Simulation summary

With r²SCAN, we obtain for rhombohedral Sc4ZnGaAl2 (R-3m, No. 166) a formation energy of -0.50 eV/atom.

Calculations on orthorhombic Mg3MnFe2Pt6 (Cmmm, No. 65) with r²SCAN (remark: not the ground state) yield a formation energy of -0.66 eV/atom.

Calculations on hexagonal Mg3HgO4 (P-6m2, No. 187) with SevenNet-l3i5 (machine-learned potential) yield a formation energy of -1.89 eV/atom.

Calculations on Bi2O3 (Pbca) with r2SCAN+rVV10 yield a formation energy of -1.32 eV/atom. Measurements on Bi2O3 (monoclinic, P21/c) find a formation enthalpy of -574 kJ/mol, or -1.19 eV/atom (298 K).

With r²SCAN, we obtain for MgPd5Pt6 (Immm) a formation energy of -0.22 eV/atom.

Calculations on rhombohedral KZn4P3 (R-3m, No. 166) with TPSS (remark: doubtful: it includes the strain energy of another functional's geometry) yield a formation energy of -0.27 eV/atom.

With r²SCAN, we obtain for Ba2Mg3AgGe4 (P-4m2) a formation energy of -0.43 eV/atom.

With SevenNet-0 (machine-learned potential), we obtain for K3NaNb4O12 (Im-3m) a formation energy of -2.46 eV/atom.

Calculations on MnNiSi4 (P4/mmm) with r²SCAN yield a formation energy of -0.19 eV/atom.

With r2SCAN+rVV10, we obtain for hexagonal SrC18 (P-62m, No. 189) a formation energy of -0.03 eV/atom.

With r²SCAN, we obtain for Zr2NbAl (P4/mmm) a formation energy of -0.22 eV/atom.

With rVV10, we obtain for monoclinic CaZn2Ge2 (C2/m, No. 12) (remark: doubtful: it includes the strain energy of another functional's geometry) a formation energy of -0.28 eV/atom.

With r2SCAN0, we obtain for sellaite (MgF2) a formation energy of -3.93 eV/atom. In experiments on it, the formation enthalpy is -1124 kJ/mol (rutile).

Calculations on Na2AuBi3ZrS8 (C2/m) with HSE06 yield a formation energy of -0.76 eV/atom.

Calculations on monoclinic In2Ta3Cl9 (C2/m, No. 12) with r2SCAN+rVV10 yield a formation energy of -1.42 eV/atom.

With r2SCAN+rVV10, we obtain for orthorhombic TlGaSnSe3 (Cmcm, No. 63) a formation energy of -0.53 eV/atom.

With r²SCAN, we obtain for monoclinic Ce2UPu3P6 (C2/m, No. 12) a formation energy of -1.57 eV/atom.

With r2SCAN+rVV10, we obtain for triclinic Cu2U3O8(CO3)2(OH)2·4H2O (P-1, No. 2) a formation energy of -1.81 eV/atom.

Calculations on trigonal HfNb3Si2C6 (P3m1, No. 156) with GGA-PBEsol yield a formation energy of 0.07 eV/atom.

With r2SCAN+rVV10, we obtain for orthorhombic Y2TiN (Immm, No. 71) a formation energy of -0.97 eV/atom.

With r²SCAN, we obtain for orthorhombic NaCa2HgF8 (Pmmm, No. 47) a formation energy of -3.01 eV/atom.

With LDA, we obtain for monoclinic GaSe (C2/m, No. 12) a formation energy of -0.53 eV/atom. Experiment gives GaSe (phase not stated) a formation enthalpy of -161.2 kJ/mol.

With r2SCAN+U, we obtain for tetragonal Cs4K2CuSi2O8 (P42/mnm, No. 136) a formation energy of -2.23 eV/atom.

Calculations on monoclinic CoFe3PdNi (Pm, No. 6) with GGA-PBEsol yield a formation energy of 0.03 eV/atom.

Calculations on Cu2ZnSnS4 (Pmn21) with HSE06 yield a formation energy of -0.58 eV/atom. In the lab, Cu2ZnSnS4 (I-4) shows a formation enthalpy of -0.6058 eV/atom.

Calculations on trigonal Ca3Au2Zn2Sb4 (P-3m1, No. 164) with GGA-PBEsol yield a formation energy of -0.64 eV/atom.

Calculations on Ba5BiIr4O18 (P1) with r²SCAN yield a formation energy of -1.75 eV/atom.

With r²SCAN, we obtain for Ag2CaGeCl6 (R3) a formation energy of -1.31 eV/atom.

Calculations on rhombohedral BiVO4 (R3m, No. 160) with r²SCAN yield a formation energy of -1.99 eV/atom.

With GGA-PBEsol, we obtain for χ-WCo3 a formation energy of -0.14 eV/atom.

With r²SCAN, we obtain for cubic YMgPtZn (F-43m, No. 216) a formation energy of -0.72 eV/atom.

With HSE06, we obtain for hexagonal Os3Ge (P63/mmc, No. 194) a formation energy of 0.55 eV/atom.